Computed values

monoclinic ScTi5Zn6 (C2/m) / r2SCAN meta-GGA / net spin moment: 0.00 Bohr magnetons per atom
MnFe11B24 (Pm) / r2SCAN meta-GGA (remark: the magnetic order is undecided) / net spin moment: 0.02 Bohr magnetons per atom
wurtsalt ZnZrN2 (P3m1) / rev-vdW-DF2 / net spin moment: 0.00 Bohr magnetons per atom
trigonal Zn13VO14 (P3) / r2SCAN meta-GGA (remark: the magnetic order is undecided) / net spin moment: 0.07 Bohr magnetons per atom
tetragonal Mg3Co4Ga (P4/mmm), on the lattice of Mg3Rh4Ga / optB88-vdW+SOC / net spin moment: 0.16 Bohr magnetons per atom
rhombohedral NaTmS2 (R-3m) / rMS-RPBEl / net spin moment: 0.50 Bohr magnetons per atom
tetragonal FeCoNi (I4mm) / r2SCAN meta-GGA / net spin moment: 1.82 Bohr magnetons per atom [measured: Fe0.3333Co0.3333Ni0.3333 (alloy, Fm-3m): saturation moment per atom 1.7 μB (5 K, SQUID magnetometry)]
tetragonal Ba2WO4 (I4/mmm) / r2SCAN meta-GGA / net spin moment: 0.00 Bohr magnetons per atom
monoclinic NaNi2(SeO4)2(OH)·H2O (Cm) / r2SCAN+U / net spin moment: 0.00 Bohr magnetons per atom
B2 YCu / r2SCAN meta-GGA / net spin moment: 0.00 Bohr magnetons per atom
WC-type ZrTe / r2SCAN meta-GGA / net spin moment: 0.00 Bohr magnetons per atom
triclinic MnAu4Ga (P-1) / r2SCAN meta-GGA / net spin moment: 0.00 Bohr magnetons per atom
cubic Ba2HfTcO6 (Fm-3m) / r2SCAN meta-GGA / net spin moment: 0.00 Bohr magnetons per atom
tetragonal Ba2LaCu2TaO8 (P4/mmm) / r2SCAN meta-GGA / net spin moment: 0.00 Bohr magnetons per atom
orthorhombic Cs2Ta3W3Te4S8 (Pmm2) / r2SCAN meta-GGA / net spin moment: 0.00 Bohr magnetons per atom
monoclinic Y2Pt2Te5 (P21/m) / r2SCAN+rVV10 / net spin moment: 0.00 Bohr magnetons per atom